Calculated properties

r²SCAN gives MgReO₄ (C2/m) an atomic volume of 10.7 Å³ per atom.

r²SCAN gives Y₂BeSi₃ (P6/mmm) an atomic volume of 18.0 Å³ per atom.

r²SCAN gives W2AlSi3 (P4mm) an atomic volume of 13.8 Å³ per atom.

r²SCAN gives ThZnGe (P6₃/mmc) an atomic volume of 21.6 Å³ per atom.

r2SCAN+rVV10 gives ThTe₂S (P2₁/m) an atomic volume of 31.3 Å³ per atom.

LDA gives ordered Cd₀.₅Hg₀.₅S (P3m1) (uniaxial strain ∥ [11-20]: +1%) an atomic volume of 24.4 Å³ per atom.

GGA-PBEsol gives half-Heusler LuPtSb (F-43m) an atomic volume of 22.4 Å³ per atom.

r2SCAN+rVV10 gives Tl₂HfCl₆ (Fm-3m) an atomic volume of 26.9 Å³ per atom.

r²SCAN gives C15 HfW₂ an atomic volume of 18.2 Å³ per atom. Experimentally, it has a volume of 18.28 Å³/atom (diffraction).

GFN1-xTB (tight binding) predicts that B₂NAs (P-4m2) (uniaxial strain ∥ [110]: -1.5%) has an atomic volume of 9.5 Å³ per atom.

r2SCAN+rVV10 gives K₃N₂F₉ (R32) an atomic volume of 18.4 Å³ per atom.

r2SCAN+U predicts that Ti₇F₂₇ (P1) has an atomic volume of 16.3 Å³ per atom.